Simulation summary

Q: What does DFT (PBE) give for TlAg3Te2 (Pmn21)?
A: The mass density is 7.39 g/cm^3, the decomposition energy (negative if stable) is 27 meV per atom and the crystal binding energy relative to isolated atoms is 2.53 eV/atom.

Task: estimate the DFT (r2SCAN) result for 9R-barium metasilicate.
Answer: net magnetization 0.0 μB per atom

Task: estimate the r²SCAN+D4 result for Ti4O2N3F3 (No. 1).
Answer: mass density 4.46 g/cm^3 and decomposition energy (negative if stable) 41 meV per atom

Task: estimate the DFT (PBE) result for hexagonal magnesium diboride ([0001] axis strained uniaxially by -0.8%).
Answer: density of states N(E) averaged over approximately EF ± 0.2 eV 0.234 states/eV per atom, average Fermi velocity 8.383 10⁵ m/s, direction-averaged Drude plasma frequency 7.064 eV, free-carrier plasma energy in the ab plane 7.124 eV, c-axis Drude plasma frequency 6.942 eV and mean ρ0 × λ over crystal directions 9.075 10⁻¹⁶ Ω m²
As measured, MgB2 (P6/mmm) has a plasma energy of 6.3 eV (roughly, along c, from the spectral weight below 1.7 eV, at room temperature, by ellipsometry and reflectivity, on a single crystal). As measured, unstrained MgB2 (P6/mmm) has a plasma energy of 6.3 eV (in the basal plane, 295 K, ellipsometry and reflectivity).

Q: What does r²SCAN, at 0 K, by one route give for WOSCl (No. 5)?
A: The Ps is 25.9 μC/cm2.

Q: What does DFT (PBEsol) give for AuAg2In (No. 187)?
A: The unit-cell edge length a is 3.016 Å, the c-axis lattice parameter is 9.231 Å, the mass density is 12.05 g/cm^3 and the average distance from each atom to its closest neighbor is 2.870 Å.

Task: estimate the r²SCAN+rVV10 result for La2SnS4 (No. 9).
Answer: mass density 5.12 g/cm^3, decomposition energy (negative if stable) 43 meV per atom and crystal binding energy relative to isolated atoms 5.38 eV/atom

Task: estimate the DFT (r2SCAN) result for Ti3Mn3GeAs2 (No. 189).
Answer: mass density 6.50 g/cm^3, decomposition energy (negative if stable) -1 meV per atom, crystal binding energy relative to isolated atoms 4.41 eV/atom and Fermi-level density of states 0.44 per eV per atom

Q: What does DFT (PBE) give for niningerite (magnesium sulfide)?
A: The B0 is 75 GPa.
In experiments on it, the bulk modulus is 78.9 GPa (powder, high-pressure equation of state).

Task: estimate the DFT (PBE) result for nickel(III) oxide (No. 60).
Answer: largest atomic magnetic moment 0.65 μB, magnetization 0.00 T, absolute value of the spin polarization at EF 0.0 % and E(lowest non-FM order) − E(FM) -13 meV per magnetic atom

Task: estimate the DFT (PBEsol) result for B1 rubidium fluoride.
Answer: ν (Hill average) 0.286, speed of sound (longitudinal, polycrystalline) 3.504 km s⁻¹, aggregate shear-wave velocity VS 1.917 km s⁻¹ and Debye temperature (elastic) 227.0 K
When it is measured, the Poisson's ratio is 0.276 (298.15 K), the longitudinal speed of sound is 3.42 km/s (rock salt, polycrystal), the transverse speed of sound is 1.82 km/s (rock salt, polycrystal) and the Debye temperature is 224 K (from elastic constants).

Q: What does DFT (r2SCAN) give for NpAs2 (P4/nmm)?
A: The formation energy is -0.9 eV/atom.